DFT results

PtV3O9 [C2/c, no. 15]
functional: r2SCAN
density: 4.17 g/cm³

Ca2GeAs2 [Cmc2_1, no. 36]
functional: PBEsol
volume: 23.7 Å³ per atom

ZrO2 [P42/nmc], interstitial Co
functional: DD-RSH-CAM
remark: further charges may be stable
transition level above valence band (+2/+1): 4.80 eV
transition level below conduction band (+2/+1): 1.85 eV

Pt2CuGe4 [R-3m, no. 166]
functional: r2SCAN
electrons per atom (filled shells, Pt 5d): 8.9
band centre from the Fermi level (filled shells, Pt 5d): -4.35 eV
electrons per atom (filled shells, Cu 3d): 9.7
band centre from the Fermi level (filled shells, Cu 3d): -3.37 eV
electrons per atom (filled shells, Ge 4s): 1.6
band centre from the Fermi level (filled shells, Ge 4s): -8.64 eV

KCr5O8 [C2/m]
functional: r2SCAN+U
electron density of states mass: 8.4 m_e
effective density of conduction states at 300 K: 6.1e+20 per cm³
distance to the next conduction band of its spin: 0.00 eV
hole mass: 6.0 m_e
hole density of states mass: 4.3 m_e
effective density of valence states at 300 K: 2.3e+20 per cm³

CsH2Te [Cmcm, no. 63]
functional: r2SCAN+rVV10
energy of formation: -0.50 eV per atom

Ba2CaFeO6 [Fm-3m, no. 225]
functional: r2SCAN+U
log moment slope with log volume: 0.26
hydrostatic bulk modulus: 118 GPa

Mg2Ga13 [R-3m]
functional: r2SCAN
electrons per atom (filled shells, Ga 4s): 1.1
band centre from the Fermi level (filled shells, Ga 4s): -6.09 eV
electrons per atom (filled shells, Ga 4p): 2.1
band centre from the Fermi level (filled shells, Ga 4p): -3.83 eV

Ga7AlTeSe7 [P3m1, no. 156], neutral Te antisite on the Se site (TeSe) (site 7 of 7), 48-atom simulation cell, with respect to the elemental phases
functional: r2SCAN+D3(BJ)
defect formation energy: 0.61 eV

Hf10CrSb5 [I422]
functional: r2SCAN
nearest neighbours (Cr–Sb): 2.79 Å
nearest neighbours (Hf–Hf): 2.79 Å
nearest neighbours (Hf–Cr): 2.87 Å
nearest neighbours (Hf–Sb): 2.90 Å

Cu3SbTe4 [I-42m, no. 121]
functional: r2SCAN+rVV10
reflectance (450 nm): 36 %
reflectance (550 nm): 39 %
reflectance (633 nm): 40 %
reflectance (650 nm): 39 %

Cs3Rb4KCl8 [R-3m, no. 166]
functional: r2SCAN+rVV10
field gradient Vzz (Cs): 2.61 ×10²¹ V/m²
field gradient's asymmetry (Cs): 0.14
quadrupole coupling size (Cs): 0.216 MHz
highest NQR line (Cs): 0.046 MHz
field gradient Vzz (K): -0.48 ×10²¹ V/m²
field gradient's asymmetry (K): 0.00

Sc7AsS5 [Cmcm, no. 63]
functional: r2SCAN
log moment slope with log volume: 1.58
hydrostatic bulk modulus: 101 GPa

In2AlSb3(001) surface [I-4m2, no. 119], terminated by a half layer of In over Sb and In, from the bulk band edges
functional: r2SCAN+rVV10
surface electron affinity: 3.80 eV

La3CrWO6S3 [P6_3/m, no. 176]
functional: r2SCAN
rms displacement along one axis at 298 K (La): 0.075 Å
rms displacement along one axis at 298 K (Cr): 0.070 Å
rms displacement along one axis at 298 K (W): 0.059 Å
rms displacement along one axis at 298 K (O): 0.083 Å
rms displacement along one axis at 298 K (S): 0.078 Å

CoCu7(010) surface [P2_1/m, no. 11], film thickness 5.0 Å
functional: r2SCAN
remark: doubtful: the cell isn't fully relaxed
net moment: 0.24 μB per atom

HgCdTe2 [P3m1, no. 156]
functional: r2SCAN+rVV10
rms displacement along one axis at 298 K (Hg): 0.203 Å
rms displacement along one axis at 298 K (Cd): 0.164 Å
rms displacement along one axis at 298 K (Te): 0.146 Å

CuMgSbSe3 [P2_1/m, no. 11]
functional: r2SCAN
interband ε2 (0.5 eV): 6.1
interband ε2 (0.75 eV): 6.1
interband ε2 (1 eV): 4.5
interband ε2 (1.25 eV): 2.7
interband ε2 (1.5 eV): 2.4
interband ε2 (2 eV): 4.5

FeCo4Ir [P4/mmm, no. 123]
functional: r2SCAN
reflectance (450 nm): 54 %
reflectance (550 nm): 50 %
reflectance (633 nm): 58 %
reflectance (650 nm): 61 %

InCr2BS6 [P-1, no. 2]
functional: r2SCAN+rVV10
largest atomic moment: 2.72 μB
magnetisation: 0.00 T
lead of parallel spins over the best other order: -3 meV per magnetic atom

Cu2CoSnSe4 (copper cobalt tin selenide) [I-42m, no. 121], at a temperature of 300 K
functional: r2SCAN
lattice thermal conductivity: 7.5 W/(m K)
isotopically pure lattice thermal conductivity: 7.6 W/(m K)
lattice thermal conductivity in 100 nm grains: 3.3 W/(m K)
lattice thermal diffusivity: 4.3 mm²/s
isochoric heat capacity: 1.74 MJ/(m³ K)
heat capacity weighted anharmonic linewidth percent of frequency: 1.9
experiment: thermal conductivity 1.6 W/(m K) (polycrystal, 97% dense, 298 K, laser flash with Dulong-Petit heat capacity)

BaAl4 [I4/mmm, no. 139], (001) biaxial strain, ε = +1.5%
functional: PET-OMAD-S (machine-learned potential)
remark: without LO-TO splitting
top optical phonon: 313 cm⁻¹

Cr2RhTe4 [Fdd2, no. 43]
functional: r2SCAN
states at the Fermi level per eV per atom of its element (Cr 3d): 0.48
states at the Fermi level per eV per atom of its element (Rh 4d): 0.25
states at the Fermi level per eV per atom of its element (Te 5s): 0.039
states at the Fermi level per eV per atom of its element (Te 5p): 0.24

Y3Ge2 [P4/mbm, no. 127]
functional: r2SCAN
colour CIELAB (L*): 74
colour CIELAB (a*): -3
colour CIELAB (b*): 1
colour CIELAB (C*): 3

Ca0.36B0.35Al0.29Ox glass
functional: r2SCAN+rVV10
remark: a learned potential made the glass; this method failed its lab check; its conductivities tend to be low
Allen-Feldman thermal conductivity (100 K): 0.462 W/(m K)
Allen-Feldman thermal conductivity (150 K): 0.620 W/(m K)
Allen-Feldman thermal conductivity (200 K): 0.718 W/(m K)
Allen-Feldman thermal conductivity (250 K): 0.782 W/(m K)
Allen-Feldman thermal conductivity (400 K): 0.883 W/(m K)
Allen-Feldman thermal conductivity (500 K): 0.916 W/(m K)

MgBiO3 [R-3], +2% biaxial strain in the (10-10) plane
functional: PBEsol
energy relative to the unstrained cell: 7.473 meV/atom
mean in-plane stress, positive in tension: 4.352 GPa

CrCmTeO6 [P-31c, no. 163]
functional: r2SCAN+U
effective density of valence states at 300 K: 1.2e+21 per cm³
distance to the next valence band of its spin: 0.00 eV
distance to the valence top of the other spin: 0.30 eV

GaZr6N4 [Cmcm]
functional: r2SCAN
interband ε2 (0.5 eV): 64
interband ε2 (0.75 eV): 46
interband ε2 (1 eV): 37
interband ε2 (1.25 eV): 30
interband ε2 (1.5 eV): 27
interband ε2 (2 eV): 16

Fddd TiSi2(010) on F-43m InAs(110)
functional: r2SCAN+rVV10
remark: this method failed a lab check: work of separation
work of separation: 1.29 J/m²

Mg2SnSiP4 [I-4], Sn vacancy
functional: HSE06
remark: further charges may be stable
transition level above valence band (-2/-3): 2.29 eV
transition level below conduction band (-2/-3): 0.05 eV
transition level above valence band (-3/-4): 2.30 eV
transition level below conduction band (-3/-4): 0.05 eV

Mo16FeNi31 [Fmm2, no. 42]
functional: PBEsol
remark: the magnetic order is undecided
net moment: 0.02 μB per atom

CsRb2GaO3 [C2/m, no. 12]
functional: r2SCAN
quadrupole coupling size (Ga): 36.4 MHz
highest NQR line (Ga): 18.4 MHz